Calculated properties

compound  space group  system  method  result  experiment
marcasite-type FeSe2  Pnnm  at 4 GPa  PBEsol  elastic Debye temperature 499.7 K  FeSe2 (Pnnm) at ambient pressure: Debye temperature 366 K (calorimetric, low-temperature limit)
CrB4  Immm  -  r2SCAN  shear modulus 274 GPa; Young's modulus 623 GPa; Poisson ratio 0.14; density 4.30 g/cm³; hydrostatic bulk modulus 280 GPa; universal anisotropy index 0.33  CrB4 (Pnnm): density 4.25 g/cm³ (theoretical density), bulk modulus 230 GPa (powder, high-pressure X-ray diffraction)
ordered W0.5Mo0.5Ge0.5Si1.5  P4/mmm  -  PBEsol  lowest optical phonon at the zone centre (negative if imaginary) 87.92 cm⁻¹; resistivity from phonons at 300 K (in the basal plane) 17.91 μΩ cm; resistivity from phonons at 300 K (along c) 11.99 μΩ cm; electron-phonon coupling constant λ 0.101; electrons' mean free path at 300 K 33.10 nm  -
Fm-3m ScN(100) on Pna21 MgSiN2(010)  -  -  r2SCAN+rVV10  work of separation 1.22 J/m²; shortest distance across 1.80 Å; interface dipole -0.752 eV  -